Q: What does r2SCAN give for Ag2ZrTeO6 (space group R-3) (at 300 K)?
A: The 3rd-order/2nd-order force ratio in percent for thermal displacements with classical statistics is 15, the 100 × τ_4ph⁻¹/τ_total⁻¹ for heat-carrying modes is 18 and the wave-like tunneling share of κL in percent is 10.

Task: estimate the r2SCAN result for X1 phase Y2SiO5(100) (outermost layer O, subsurface YO, from the bulk band edges).
Answer: surface electron affinity 0.77 eV

Task: estimate the r2SCAN result for ordered LiTa0.125Nb0.875O3(11-20) (space group R3, No. 146) (outermost layer half a layer of O, subsurface half a layer of O and 2 O).
Answer: mean specific surface energy 1.23 J m⁻², energy of occupied surface states above the valence band maximum 0.30 eV and mean tensile surface stress averaged over in-plane directions 1.8 N/m

Task: estimate the r2SCAN result for W3Be2O8(11-20) (space group P6_3mc, No. 186).
Answer: E_surf 1.10 J m⁻²

Q: What does r2SCAN give for Ga2S2Te (space group I4_1md, No. 109)?
A: The total (electronic + ionic) dielectric constant is 8.4.

Task: estimate the r2SCAN result for Pt2PdSrSi2 (space group P-3m1, No. 164).
Answer: Sr 4d PDOS at EF (states/eV/Sr atom) 0.40, Pd 4d PDOS at EF (states/eV/Pd atom) 0.25, Pt 5d PDOS at EF (states/eV/Pt atom) 0.24 and Si 3p PDOS at EF (states/eV/Si atom) 0.42

Q: What does PBEsol+DMFT give for IrMo3 (space group Pm-3n, No. 223)?
A: The largest screened d-shell local moment in the paramagnetic phase is 0.153 μB, the largest instantaneous d-shell moment m_inst is 1.768 μB and the quasiparticle mass enhancement 1/Z is 1.111.

Task: estimate the PBEsol result for InYGe2O7 (space group C2, No. 5) (biaxial ε∥ = +2%, (001) plane).
Answer: lowest zone-center optical phonon frequency (negative if imaginary) 91.33 cm^-1, mean high-frequency relative permittivity 3.797 and directionally averaged long-wavelength refractive index 1.949

Task: estimate the r2SCAN+rVV10 result for a La(111) coating on YF3(111) (remark: this method failed a lab check: a work of adhesion's change between two substrates).
Answer: separation work 0.94 J m⁻², Wad (capped at 2γ_metal) 0.94 J m⁻² and wetting angle θ 84 °

Task: estimate the DD-RSH-CAM result for interstitial H in Ca2Zr3O8 (space group C2/m).
Answer: (-1/+1) charge transition level above the VBM 5.53 eV and (-1/+1) charge transition level below the CBM 1.48 eV

Q: What does r2SCAN give for Cs2SiH6 (space group P-3m1, No. 164)?
A: The electron mass m* in the basal (ab) plane is 0.40 m₀ and the me* along c is 0.46 m₀.

Task: estimate the r2SCAN result for Co2La4Ca (space group P-1, No. 2).
Answer: calculated band gap Eg 0.00 eV

Q: What does PBEsol give for BiLu5Te4 (space group Immm, No. 71) (remark: without LO-TO splitting)?
A: The highest optical phonon frequency at Γ is 150 cm^-1.

When Co2LaAs2 (I4/mmm) is measured, the volume is 17.21 Å³/atom (298 K, diffraction).
Q: What does r2SCAN give for Co2LaAs2 (space group I4/mmm, No. 139)?
A: The volume per atom is 17.2 Å^3/atom.

Task: estimate the at 0 K, r2SCAN+rVV10 result for chalcopyrite AlAgTe2.
Answer: max. clamped EO coefficient rij 4.31 pm/V, highest clamped EO figure of merit n³r 90.2 pm/V and best-direction ratio of clamped n³r to the dielectric constant along the field 9.58 pm/V

Task: estimate the r2SCAN result for AlMg2AgSe4 (space group I-42m, No. 121).
Answer: volume per atom 25.5 Å^3/atom

Q: What does r2SCAN+rVV10 give for Er4Sb3 (space group I-43d)?
A: The shortest Er–Sb bond length is 3.02 Å.

Q: What does HSE06 with spin–orbit coupling give for SnHgTl2Se4 (space group I-42m, No. 121)?
A: The Seebeck coefficient S of the undoped material at 600 K is 21 μV/K and the Seebeck coefficient S of the undoped material at 900 K is -56 μV/K.

In experiments on AuRbI3 (C2/m), the volume is 40.85 Å³/atom (295 K, diffraction).
Task: estimate the revPBE result for AuRbI3 (space group C2/m, No. 12) (remark: it relaxed far from the starting structure).
Answer: volume per atom 54.5 Å^3/atom

Task: estimate the r2SCAN result for MnZn2CuS4 (space group I-42m, No. 121).
Answer: shear modulus 23.9 GPa, Young's modulus 64.8 GPa, Poisson's ratio 0.36, density 4.06 g cm⁻³, bulk modulus 74.6 GPa and universal anisotropy factor AU 1.2

Q: What does vdW-DF-cx give for the point defect Sn_Si in CoIrFe4Si2 (space group P-4m2, No. 115) (sublattice concentration 1/8)?
A: The D(E) averaged from about 0.4 eV below to about 0.4 eV above EF is 0.662 states/eV per atom, the spin polarization near the Fermi level is -20.86 %, the M_tot per cell is 38.18 μB and the largest local magnetic moment (spin contribution) is 2.678 μB.

Task: estimate the SOGGA result for InB3NP3 (space group Pm) (at 3 GPa) (remark: doubtful).
Answer: 589 nm refractive index 3.458 and imaginary part of the refractive index at 589 nm 1.764

Task: estimate the HSE06 with spin–orbit coupling result for electrons in the conduction band of TiNa2F6 (space group P321, No. 150) (remark: The electrons are so heavy that they may hop rather than move in bands, which the calculation assumes).
Answer: thermopower S with 1e+18 carriers/cm³ at 600 K -859 μV/K, thermopower S with 1e+19 carriers/cm³ at 600 K -660 μV/K, thermopower S with 1e+20 carriers/cm³ at 600 K -462 μV/K and thermopower S with 1e+21 carriers/cm³ at 600 K -264 μV/K

Task: estimate the r2SCAN with HSE06 band edges result for the point defect Ca_i in dmitryivanovite (Al2CaO4) (optimal growth conditions for forming the defect) (remark: further charges may be stable).
Answer: defect formation energy with EF halfway between the VBM and CBM -1.39 eV